rhombohedral Hf3Zr2CN4 in R3m, neutral zirconium-site vacancy (site 1 of 2), 30-atom cell, from the pure elements / HSE06 (remark: doubtful: it includes the strain energy of another functional's geometry) / ΔE_f: 2.77 eV
monoclinic Ba2OAtF in C2/m / r2SCAN+rVV10 shifted to the HSE06 gap / n(0): 1.91 / high-frequency dielectric constant ε_∞: 3.66 / n at 589 nm: 1.96 / static electronic birefringence: 0.042 / double refraction for 589 nm light: 0.051 / reciprocal dispersive power: 25
tetragonal CoCu5 in P4/mmm, +2.25% uniaxial strain along [001] / optB88-vdW / magnetization M: 0.27 μ_B/atom
pseudobrookite-type Ga2TiO5, electron transport / r2SCAN + SOC / absolute Seebeck coefficient S(T = 900 K) at doping level N = 1e+18 cm⁻³: -752 μV K⁻¹ / absolute Seebeck coefficient S(T = 900 K) at doping level N = 1e+19 cm⁻³: -554 μV K⁻¹ / absolute Seebeck coefficient S(T = 900 K) at doping level N = 1e+20 cm⁻³: -359 μV K⁻¹ / absolute Seebeck coefficient S(T = 900 K) at doping level N = 1e+21 cm⁻³: -186 μV K⁻¹
orthorhombic BaCuScSe3 in Cmcm, at 300 K / r2SCAN / lattice thermal conductivity along the a axis: 3.3 W/(m·K) / b-direction phonon thermal conductivity k_ph: 1.6 W/(m·K) / lattice thermal conductivity κ_l in the c direction: 2.0 W/(m·K)
CaAgAs in P63mc / HSE06 / calculated minimum direct band gap: 0.764 eV
trigonal Ba2NiZn6 in P-3m1 / r2SCAN / unscreened Drude ħω_p: 4.03 eV / lowest bare plasma energy over all polarisations: 3.58 eV / lowest volume plasmon energy E_p: 10.09 eV / plasmonic figure of merit −ε′/ε″ at 633 nm: 0.53 / solar energy absorption of an opaque layer: 36 % / visible light transmittance of a 10 nm film: 35 %
Ni9Al2As in P4/mmm / r2SCAN (remark: metallic, and in good metals electrons carry most of the heat) / ratio of bulk to shear moduli (K/G): 2.00 / speed of longitudinal sound waves: 6.41 km/s / transverse sound velocity: 3.51 km/s / Debye-averaged speed of sound: 3.91 km/s / Debye characteristic temperature: 524 K / lower limit of lattice thermal conductivity: 1.5 W/(m·K)
Fe2RhPd in I4/mmm, (301) surface / r2SCAN / γ_surf: 2.01 J/m²
cubic LaNiBi in F-43m / r2SCAN / volume: 25.1 Å³ per atom
Y6InSi2 in Immm / r2SCAN / Bader partial charge averaged over Y sites: 1.10 e / Bader partial charge averaged over In sites: -2.51 e / Bader partial charge averaged over Si sites: -2.05 e
CaMgBiCl in R-3m / PET-OMAD-S+D3(BJ) (machine-learned potential) / frequency of the lowest Γ-point optical mode (negative values denote imaginary frequencies): 53.86 1/cm
monoclinic Sr3Ge2As4 in P2_1/c, (10-1) surface, terminated by Ge over GeAs, from the bulk band edges / r2SCAN+rVV10 / surface electron affinity: 3.00 eV
orthorhombic LaRu2P in Cmcm / r2SCAN / electric field gradient V_zz at La: -2.83 ×10²¹ V/m² / EFG asymmetry parameter η at the La site: 0.97 / absolute value of eQV_zz/h at the lanthanum nucleus: 14.1 MHz / highest NQR transition frequency for La: 2.72 MHz / electric field gradient V_zz at P: -1.60 ×10²¹ V/m² / EFG asymmetry parameter η at the P site: 0.72
titanium-oxygen glass (33.3 at.% Ti and 66.7 at.% O), gold replacing titanium, mean over sites / HSE06 (remark: this method missed its lab check; a learned potential made the glass) / vertical transition level (-2 → -1) relative to the valence band maximum: 1.59 eV / E_c − E_vert(-2→-1): 2.65 eV / vertical transition level (-2 → -3) relative to the valence band maximum: 3.99 eV / E_c − E_vert(-2→-3): 0.25 eV / vertical transition level (-3 → -2) relative to the valence band maximum: 1.04 eV / E_c − E_vert(-3→-2): 3.21 eV
tetragonal K2Mg5Pb3 in I4/mmm / r2SCAN / DOS(E_F): 0.34 per eV per atom
monoclinic Nb3MoSe8 in Pm / isotropic Eliashberg theory in r2SCAN / superconducting T_c within the isotropic approximation to Eliashberg theory: 15.8 K
BaCu2S4 in P42/mnm / r2SCAN / density: 4.23 g/cm3 / signed distance to the hull of all other phases (positive above): 184 meV/atom / cohesion energy: 3.79 eV/atom
tetragonal Ca4LaAg5 in P4/mmm / r2SCAN / formation enthalpy: -0.28 eV/atom
amorphous Ge30Sb18Te52 / r2SCAN+rVV10 (remark: a learned potential made the glass) / density: 5.68 g/cm3
NiRh3Al4 in P4/mmm / r2SCAN / Bader partial charge averaged over Ni sites: -1.69 e / Bader partial charge averaged over Rh sites: -2.13 e / Bader partial charge averaged over Al sites: 2.02 e
MgZn3STe3 in R3m / TPSSh / calculated band gap: 1.46 eV
CuSeO3 in C2/m / HSE06 / largest sphere-integrated Cu moment magnitude: 0.73 μB; vs measured: CuSeO3 (monoclinic, P21/c): ordered moment = 0.46 μB (for Cu, 1.5 K, neutron diffraction)
rhombohedral Y8C3NSe4 in R-3m / r2SCAN / unscreened Drude ħω_p: 2.93 eV / lowest bare plasma energy over all polarisations: 2.59 eV / lowest volume plasmon energy E_p: 0.99 eV / energy width of the transparent range above the plasmon: 0.42 eV / solar energy absorption of an opaque layer: 69 % / visible light transmittance of a 10 nm film: 51 %
cubic Cs3SbO3 in P2_13, (110) surface, terminated by O over CsO2, from the bulk band edges / HSE06 / surface ionization potential (IP): 4.50 eV
film of CoSi2(110) on Mg2V2O7(001) / r2SCAN+rVV10 (remark: this method failed a lab check: work of separation) / interfacial work of separation: 0.86 J/m²
tetragonal GdFe4Al8 in I4/mmm / r2SCAN / bulk modulus: 118 GPa
As2Te3(201)/InGaAs2(100) [zincblende (110)] heterojunction / r2SCAN+rVV10 with HSE06 band edges / valence band offset (As2Te3 relative to InGaAs2): -0.37 eV / conduction band offset (As2Te3 relative to InGaAs2): -0.26 eV
BaO-Bi2O3-SiO2 glass (32.9 mol% BaO and 13.3 mol% Bi2O3, balance SiO2) / r2SCAN+rVV10 (remark: a learned potential made the glass) / harmonic lattice specific heat C_V at 500 K: 0.433 J/(g K) / harmonic lattice specific heat C_V at 600 K: 0.451 J/(g K)
cubic Laves phase Mg2Th, neutral boron at an interstitial site, 24-atom cell / r2SCAN / maximum host-atom displacement: 0.469 Å
SrAl2S4 in Fddd, at 600 K / r2SCAN / median v_g (heat carriers, highest-κ direction): 2.2 km/s / median phonon lifetime (heat-carrying modes, κ_max direction): 7.7 ps
cubic YOH in F-43m, on the lattice of LaOH / PBEsol / m_h* (harmonic average over directions): 1.706 m₀